Crystal; Space group; experiment; Theory; Remark; Result
Fe2PbCaO6; R32; -; r2SCAN+rVV10; -; "largest atomic magnetic moment 3.55 Bohr magnetons; saturation magnetization 0.00 T; energy gain of the FM state over the most stable alternative spin configuration -10 meV per magnetic atom"
Mn6RhAl3; R-3m; -; DFT-r2SCAN; -; "largest atomic magnetic moment 3.68 Bohr magnetons; saturation magnetization 0.56 T; modulus of the electron spin polarization P(EF) 11 %; energy gain of the FM state over the most stable alternative spin configuration -128 meV per magnetic atom"
Fe9Co3O16; P2; -; r2SCAN+U; -; "largest atomic magnetic moment 3.95 Bohr magnetons; saturation magnetization 0.27 T; energy gain of the FM state over the most stable alternative spin configuration -185 meV per magnetic atom"
MnWO4 (manganese tungstate); I41md; MnWO4 (wolframite, monoclinic P2/c): ordered moment 4.5 μB (for Mn, 9 K, neutron diffraction); r2SCAN+U; -; "largest atomic magnetic moment 4.06 Bohr magnetons; saturation magnetization 0.00 T; energy gain of the FM state over the most stable alternative spin configuration -11.7 meV per magnetic atom"
MoWCl6; P-31m; -; r2SCAN+U+rVV10; -; "largest atomic magnetic moment 2.07 Bohr magnetons; saturation magnetization 0.00 T; energy gain of the FM state over the most stable alternative spin configuration -189.1 meV per magnetic atom"
CoZrF6; Amm2; -; r2SCAN+U; -; "largest atomic magnetic moment 2.66 Bohr magnetons; saturation magnetization 0.00 T; energy gain of the FM state over the most stable alternative spin configuration 0.0 meV per magnetic atom"
CuFeSe2; Pna21; -; r2SCAN+rVV10; -; "largest atomic magnetic moment 3.40 Bohr magnetons; saturation magnetization 0.00 T; energy gain of the FM state over the most stable alternative spin configuration -381 meV per magnetic atom"
Ag15Ni2O3; P-3m1; -; DFT-PBEsol; -; "largest atomic magnetic moment 0.80 Bohr magnetons; saturation magnetization 0.00 T; modulus of the electron spin polarization P(EF) 0.0 %; energy gain of the FM state over the most stable alternative spin configuration -39 meV per magnetic atom"
NiAs-type CoSe; P63/mmc; -; DFT-r2SCAN; -; "largest atomic magnetic moment 1.54 Bohr magnetons; saturation magnetization 0.53 T; modulus of the electron spin polarization P(EF) 6 %"
UAsTe; P4/nmm; "UAsTe (UGeTe type, I4/mmm): ordered moment 1.6 μB (for U); UAsTe (I4/mmm): saturation moment per atom 0.43 μB (magnetization)"; DFT-PBE; -; "largest atomic magnetic moment 2.19 Bohr magnetons; saturation magnetization 0.37 T; modulus of the electron spin polarization P(EF) 89 %; energy gain of the FM state over the most stable alternative spin configuration 2 meV per magnetic atom"
Fe7O8; P-1; -; r2SCAN+U; -; "largest atomic magnetic moment 3.97 Bohr magnetons; saturation magnetization 0.44 T; energy gain of the FM state over the most stable alternative spin configuration -33 meV per magnetic atom"
Mg5Gd; F-43m; -; DFT-r2SCAN; -; "largest atomic magnetic moment 7.53 Bohr magnetons; saturation magnetization 0.00 T; modulus of the electron spin polarization P(EF) 0.0 %; energy gain of the FM state over the most stable alternative spin configuration -60 meV per magnetic atom"
CrRb2Se2; Ibam; -; DFT-r2SCAN; -; "largest atomic magnetic moment 3.36 Bohr magnetons; saturation magnetization 0.00 T; energy gain of the FM state over the most stable alternative spin configuration -41 meV per magnetic atom"
Fe2Tl7F11; Pm; -; DFT-PBEsol; -; "largest atomic magnetic moment 3.33 Bohr magnetons; saturation magnetization 0.00 T; energy gain of the FM state over the most stable alternative spin configuration -76 meV per magnetic atom"
Tl2Cd2BaK; P63/mmc; -; DFT-r2SCAN; -; "largest atomic magnetic moment 0.05 Bohr magnetons; saturation magnetization 0.03 T; modulus of the electron spin polarization P(EF) 52 %; energy gain of the FM state over the most stable alternative spin configuration 3 meV per magnetic atom"
V3O2F4; Pbcn; -; r2SCAN+rVV10; -; "largest atomic magnetic moment 1.77 Bohr magnetons; saturation magnetization 0.82 T; energy gain of the FM state over the most stable alternative spin configuration 2 meV per magnetic atom"
Pd2MnY; Fm-3m; -; DFT-r2SCAN; -; "largest atomic magnetic moment 4.35 Bohr magnetons; saturation magnetization 0.73 T; modulus of the electron spin polarization P(EF) 7 %; energy gain of the FM state over the most stable alternative spin configuration 20.1 meV per magnetic atom"
Co4Fe2TiSi; R-3m; -; DFT-r2SCAN; -; "largest atomic magnetic moment 3.06 Bohr magnetons; saturation magnetization 1.44 T; modulus of the electron spin polarization P(EF) 8 %; energy gain of the FM state over the most stable alternative spin configuration 53 meV per magnetic atom"
Mn3CN; I4mm; -; DFT-r2SCAN; -; "largest atomic magnetic moment 3.20 Bohr magnetons; saturation magnetization 0.00 T; modulus of the electron spin polarization P(EF) 0.0 %; energy gain of the FM state over the most stable alternative spin configuration -175 meV per magnetic atom"
MnHfB4; P6/mmm; -; DFT-r2SCAN; -; "largest atomic magnetic moment 2.88 Bohr magnetons; saturation magnetization 0.00 T; modulus of the electron spin polarization P(EF) 0.0 %; energy gain of the FM state over the most stable alternative spin configuration -7 meV per magnetic atom"
EuGaGeH; P3m1; -; DFT-r2SCAN; -; "largest atomic magnetic moment 6.65 Bohr magnetons; saturation magnetization 1.13 T; modulus of the electron spin polarization P(EF) 33 %; energy gain of the FM state over the most stable alternative spin configuration 5 meV per magnetic atom"
VCaH4; P4/mmm; -; DFT-r2SCAN; -; "largest atomic magnetic moment 1.74 Bohr magnetons; saturation magnetization 0.00 T; modulus of the electron spin polarization P(EF) 0.0 %; energy gain of the FM state over the most stable alternative spin configuration -43 meV per magnetic atom"
MnW2B2; P4/mbm; -; DFT-r2SCAN; -; "largest atomic magnetic moment 2.42 Bohr magnetons; saturation magnetization 0.00 T; modulus of the electron spin polarization P(EF) 0.0 %; energy gain of the FM state over the most stable alternative spin configuration -36 meV per magnetic atom"
double perovskite YbSr2SbO6; -; -; DFT-r2SCAN; -; "largest atomic magnetic moment 0.94 Bohr magnetons; saturation magnetization 0.08 T"
Sr2CoO5B; P1; -; r2SCAN+U; -; largest atomic magnetic moment 2.94 Bohr magnetons
Eu2SeF2; P-3m1; -; r2SCAN+rVV10; -; "largest atomic magnetic moment 6.70 Bohr magnetons; saturation magnetization 1.57 T; energy gain of the FM state over the most stable alternative spin configuration 1 meV per magnetic atom"
OsRhLi4O6; C2/m; -; DFT-r2SCAN; -; "largest atomic magnetic moment 1.31 Bohr magnetons; saturation magnetization 0.00 T; energy gain of the FM state over the most stable alternative spin configuration -9 meV per magnetic atom"
NiK2O3; Cmcm; -; r2SCAN+U; -; "largest atomic magnetic moment 1.86 Bohr magnetons; saturation magnetization 0.00 T; energy gain of the FM state over the most stable alternative spin configuration -184 meV per magnetic atom"
Zr3Co3Zn3H2; P-62m; -; DFT-r2SCAN; -; "largest atomic magnetic moment 1.24 Bohr magnetons; saturation magnetization 0.00 T; modulus of the electron spin polarization P(EF) 0.0 %; energy gain of the FM state over the most stable alternative spin configuration -28 meV per magnetic atom"
Li5CrS3; P4/nmm; -; DFT-r2SCAN; -; "largest atomic magnetic moment 3.59 Bohr magnetons; saturation magnetization 0.00 T; energy gain of the FM state over the most stable alternative spin configuration -631 meV per magnetic atom"
MgFeC2O6; R-3; -; r2SCAN+U; the magnetic order is undecided; "largest atomic magnetic moment 3.51 Bohr magnetons; saturation magnetization 0.49 T; energy gain of the FM state over the most stable alternative spin configuration 0.0 meV per magnetic atom"
Co2Na3O5; C2/m; -; r2SCAN+U; the magnetic order is undecided; "largest atomic magnetic moment 0.71 Bohr magnetons; saturation magnetization 0.00 T; energy gain of the FM state over the most stable alternative spin configuration 0.0 meV per magnetic atom"